GW (G₀W₀@PBEsol) run on rocksalt MgSe, +1.5% uniaxial strain along [110] finished: calculated Eg^dir = 3.656 eV [measured: unstrained MgSe (zinc blende, F-43m): band gap = 4.05 eV (300 K)]
GGA-PBEsol run on KIn2F7 in Cmmm finished: theoretical density = 4.89 g/cm^3 [measured: KIn2F7 (P21/m): density = 4.58 g/cm³ (single crystal, measured density)]
GGA-PBEsol run on Cd2 Se1 Te2 Zn1 in I-4m2, No. 119 (remark: without LO-TO splitting) finished: highest phonon wavenumber at q = 0 (without LO–TO splitting) = 186 cm-1
PET-OMAD-S (machine-learned potential) run on MoP in P-6m2, -1% uniaxial strain along [11-20] finished: cell volume per atom = 14.0 Å³ per atom [measured: unstrained MoP (P-6m2): volume = 14.35 Å³/atom (diffraction)]
PET-MAD-S 1.6 (machine-learned potential) run on Ag2CuAl in I-4m2 finished: cell volume per atom = 15.1 Å³ per atom
revPBE run on B1 Fe1 in Pnma, No. 62 finished: DOS near EF (about ±0.4 eV) = 0.751 states/eV per atom, spin polarization near the Fermi level = -61.71 %, maximum local spin moment = 1.242 Bohr magnetons [measured: ordered moment = 1.1 μB (for Fe, 4 K, magnetisation)]
LDA run on Al2 As3 B1 in P3m1, No. 156, on the lattice of Al2BP3 finished: calculated VBM–CBM gap = 0.39 eV
GGA-PBE run on alpha-cristobalite SiO2 in P41212, No. 92 finished: compression modulus = 17 GPa [measured: bulk modulus = 11.5 GPa (single crystal, X-ray diffraction under pressure)]